Formula  Symmetry  experiment  Functional  Result
indium tantalate  Cmmm  InTaO4 (wolframite, P2/c): bulk modulus = 179 GPa  r²SCAN  dE_g/dP 13.1 meV/GPa; calculated V(dE_g/dV) -2.46 eV; calculated V(∂Eg^dir/∂V) -2.46 eV; incompressibility K 188 GPa
Ag₂CdSnSe₄  I4̄2m  -  r2SCAN+rVV10  dE_g/dP 19.6 meV/GPa; calculated V(dE_g/dV) -1.05 eV; calculated V(∂Eg^dir/∂V) -1.05 eV; incompressibility K 53.5 GPa
HgZnSeS  R3m  -  r2SCAN+rVV10  dE_g/dP 36.5 meV/GPa; calculated V(dE_g/dV) -2.36 eV; calculated V(∂Eg^dir/∂V) -2.36 eV; incompressibility K 64.5 GPa
C₂H₁₀CeCl₃O₃  P1̄  -  r2SCAN+rVV10  dE_g/dP -10.8 meV/GPa; calculated V(dE_g/dV) 0.18 eV; calculated V(∂Eg^dir/∂V) 0.17 eV; volume scaling exponent of the magnetic moment 0.02; incompressibility K 16.4 GPa
perovskite NaOsO₃  -  bulk modulus = 152 GPa (orthorhombic perovskite, synchrotron XRD compression to 41 GPa)  r²SCAN  dE_g/dP -3.4 meV/GPa; calculated V(dE_g/dV) 0.56 eV; calculated V(∂Eg^dir/∂V) 0.14 eV; volume scaling exponent of the magnetic moment 0.41; incompressibility K 167 GPa
BaSb₂F₈  C2/m  -  r2SCAN+rVV10  dE_g/dP -1.3 meV/GPa; calculated V(dE_g/dV) 0.06 eV; calculated V(∂Eg^dir/∂V) -0.85 eV; incompressibility K 46.9 GPa
MgCr₂O₆  Amm2  -  r2SCAN+U  dE_g/dP 10.1 meV/GPa; calculated V(dE_g/dV) -0.64 eV; calculated V(∂Eg^dir/∂V) -0.75 eV; volume scaling exponent of the magnetic moment 0.33; incompressibility K 63.0 GPa
Rb₂ThF₆  P6̄2m  -  r²SCAN  dE_g/dP 61.4 meV/GPa; calculated V(dE_g/dV) -2.86 eV; calculated V(∂Eg^dir/∂V) -2.52 eV; incompressibility K 46.7 GPa
GeSi2As3  C2/m  -  r2SCAN+rVV10  dE_g/dP -234 meV/GPa; calculated V(dE_g/dV) 5.22 eV; calculated V(∂Eg^dir/∂V) 5.04 eV; incompressibility K 22.3 GPa
SrBi₃CuS₆  Pmc2₁  -  r²SCAN  dE_g/dP 24.4 meV/GPa; calculated V(dE_g/dV) -0.95 eV; calculated V(∂Eg^dir/∂V) -0.91 eV; incompressibility K 38.9 GPa
C₆H₆CdINO₃  P1̄  -  r2SCAN+rVV10  dE_g/dP -70.1 meV/GPa; calculated V(dE_g/dV) 1.02 eV; calculated V(∂Eg^dir/∂V) 0.86 eV; incompressibility K 14.5 GPa
C₈H₁₂Li₂N₂O₁₃  P2₁/m  -  r2SCAN+rVV10  dE_g/dP -59.5 meV/GPa; calculated V(dE_g/dV) 1.27 eV; calculated V(∂Eg^dir/∂V) 1.07 eV; incompressibility K 21.3 GPa